Crystal  Space group  System  observed  Method  Remark  Result
Ca₂CuZn  R3m, #160  -  -  rVV10  -  E_form -0.18 eV/atom
FeCoF₆  R-3, #148  -  -  WC  -  DOS within ~0.2 eV of EF 0.961 states/eV per atom; spin polarization around the Fermi energy 100 %; largest single-site spin moment (m_max) 3.965 Bohr magnetons
Sr₂CoPdN  P4/mmm, #123  hafnium substituting for strontium (Hf_Sr), 1/12 substitution  -  r²SCAN+rVV10+SOC  -  DOS within ~0.4 eV of EF 0.452 states/eV per atom
Ni₉CdIn₂  P-3m1, #164  keeping the Pt₉CdIn₂ lattice  -  HISS  -  magnetic moment 0.73 μ_B/atom
scheelite-type RbO₄I  -  -  -  SevenNet-0 (machine-learned potential)  -  E_form -0.78 eV/atom
Ni₂B  I4/mcm, #140  -  density = 7.9 g/cm³ (298 K)  r2SCAN meta-GGA  -  density ρ 8.32 g cm⁻³; decomposition energy ΔEd (compound minus competing phases) -21 meV atom⁻¹; cohesion energy 5.43 eV/atom; total DOS at the Fermi energy 0.57 per eV per atom
TlAlThS₄  P2₁/m, #11  -  -  r²SCAN+rVV10  -  E_hull 68 meV atom⁻¹; cohesion energy 5.06 eV/atom; density ρ 5.54 g cm⁻³; formation energy E_f calculated with spin–orbit coupling (SOC) -1.502 eV/atom
β-Ga2O3  C2/m  S on O's site next to S on O's site  -  HSE06 hybrid DFT  S_O–S_O(+4) may not be converged; the host may rearrange around S_O–S_O(+4)  pair binding energy for S_O⁺² + S_O⁺² → (S_O-S_O)⁺⁴ (positive if bound) -0.62 eV
Ni₂AuIn  P4/mmm, #123  -  -  r2SCAN meta-GGA  -  per-atom electron population of the occupied In(5p) states 2.4; occupied In 5p band center relative to the Fermi level -4.25 eV
LaRhPdIn  P-3m1, #164  -  -  r2SCAN meta-GGA  -  ε1 at 633 nm -2.4; imaginary part of the relative permittivity at 633 nm 13
rutile ZnF2  P42/mnm  temperature: 900, bands: hse06, carriers: holes, doping: 19  -  AMSET without the carriers' screening of phonons (r²SCAN's bands fitted to HSE06's, with spin-orbit coupling)  -  hole mobility at 900 K (AMSET) 0.0 cm²/(V s); second-best-axis μp at 900 K computed with AMSET 0.0 cm²/(V s); relative contribution of polar optical phonons to hole scattering in the pure crystal at 900 K 94 %; Fröhlich scattering rate for holes in the pristine material at 900 K 2159.9 per ps; hole mobility at p = 10¹⁹ cm⁻³ and 900 K (AMSET) 0.0 cm²/(V s); σ (p = 10¹⁹ cm⁻³, 900 K, AMSET) 0.00 S/cm
NaSr₂LaSe₄  P2/m, #10  -  -  r²SCAN+rVV10  -  E_form -2.18 eV/atom
LaBi₈Fe₇(BO₃)₁₆  R-3, #148  -  -  r²SCAN+U  with spin-orbit coupling  decomposition energy ΔEd (compound minus competing phases) 33 meV atom⁻¹
Ag₂HgZrTe₄  I-42m, #121  -  -  r2SCAN meta-GGA  -  frequency of the lowest Γ-point optical mode (negative values denote imaginary frequencies) 21.01 cm^-1
Rb3K3Cd6AsP5  P31m  -  -  PET-OMat-S (machine-learned potential)  -  E_form -0.35 eV/atom
Ca₂PN₃  Cmce, #64  T = 300 K  -  r2SCAN meta-GGA  -  100 × F_cubic/F_harmonic at classical thermal displacements 14; four-phonon percentage of the total scattering rate of heat-carrying phonons 7; coherence contribution to lattice thermal conductivity in percent 6
ordered Cd₀.₂Mg₀.₈O  I-4m2, #119  -  -  DFT-LDA  -  average high-frequency dielectric constant 3.528; zero-frequency electronic refractive index (directional average) 1.878; birefringence Δn (ne − no) -0.022
TlFeVSe₃  P2₁/m, #11  -  -  r2SCAN meta-GGA  -  zz component of the Tl electric-field-gradient tensor in its principal axis system 15.5 ×10²¹ V/m²; electric field gradient asymmetry η at the thallium nucleus 0.40; zz component of the Fe electric-field-gradient tensor in its principal axis system -8.36 ×10²¹ V/m²; electric field gradient asymmetry η at the iron nucleus 0.37; zz component of the V electric-field-gradient tensor in its principal axis system 3.18 ×10²¹ V/m²; electric field gradient asymmetry η at the vanadium nucleus 0.42
CaU3Ti8O24  P-1  -  -  r²SCAN+U  -  zz component of the Ca electric-field-gradient tensor in its principal axis system 3.63 ×10²¹ V/m²; electric field gradient asymmetry η at the calcium nucleus 0.34; magnitude of e²qQ/h at the Ca site 3.59 MHz; highest zero-field quadrupole resonance frequency of the Ca nuclei 0.760 MHz
SrLa₂Ga₆  P6/mmm, #191  spin-orbit: if heavy  -  linear response in r²SCAN  -  EPC constant λ 0.41
UO₂(IO₃)₂  P2₁/c, #14  (001)-oriented surface, terminated by O over I, a half-occupied layer of O and O  -  r2SCAN meta-GGA  -  O surface-atom displacement along the outward normal, referenced to the slab center 0.11 Å
HoCoIn₅  P4/mmm, #123  -  -  r2SCAN meta-GGA  -  absorptive part of the interband relative permittivity at 3 eV 17; absorptive part of the interband relative permittivity at 5 eV 7.2
Mn₂CoPb  Imm2, #44  -  -  r2SCAN meta-GGA  -  E_form 0.21 eV/atom
CsGdMgS₃  Cmcm, #63  -  -  r²SCAN+rVV10  -  E_hull 42 meV atom⁻¹; cohesion energy 4.64 eV/atom; density ρ 4.00 g cm⁻³
RbAgCoBr5  C2/c  -  -  r²SCAN+U+rVV10  -  zz component of the Rb electric-field-gradient tensor in its principal axis system 2.53 ×10²¹ V/m²; electric field gradient asymmetry η at the rubidium nucleus 0.20; magnitude of e²qQ/h at the Rb site 8.16 MHz; highest zero-field quadrupole resonance frequency of the Rb nuclei 4.11 MHz; zz component of the Ag electric-field-gradient tensor in its principal axis system -4.19 ×10²¹ V/m²; electric field gradient asymmetry η at the silver nucleus 0.60
LaFeCN  P4/nmm, #129  P = 10 GPa  -  r2SCAN meta-GGA  -  mean atomic volume 11.6 A^3/atom
L12 CrPt₃  Pm-3m, #221  -  ordered moment = 2.88 μB (for Cr, polarized neutron diffraction)  optB86b-vdW  -  DOS within ~0.4 eV of EF 1.128 states/eV per atom; spin polarization around the Fermi energy 59.56 %; largest single-site spin moment (m_max) 2.745 Bohr magnetons
CeMgPdGe₂  I-4m2, #119  -  -  r2SCAN meta-GGA  -  E_form -0.79 eV/atom
Pd₅BiSb  P4/mmm, #123  -  -  r2SCAN meta-GGA  -  E_form -0.31 eV/atom
BaInSn₃  Cmcm, #63  119Sn nuclear gamma resonance (NGR) spectrum  -  r2SCAN meta-GGA  -  average isomer shift relative to CaSnO₃ or SnO₂ 2.34 mm/s
LiMg₂RuH₇  P6₃/mmc, #194  free carriers (electrons)  -  r²SCAN + spin-orbit coupling  -  thermopower at 900 K for a doping level of 1e+18 cm⁻³ -708 μV/K; thermopower at 900 K for a doping level of 1e+19 cm⁻³ -509 μV/K; thermopower at 900 K for a doping level of 1e+20 cm⁻³ -313 μV/K; thermopower at 900 K for a doping level of 1e+21 cm⁻³ -136 μV/K
P42/mnm MgF2(101) on R-3c IrF3(11-20)  -  -  -  r²SCAN+rVV10  -  interface separation energy 2.26 J/m^2; shortest interatomic distance across the interface 1.95 Å; interfacial dipole shift -1.57 eV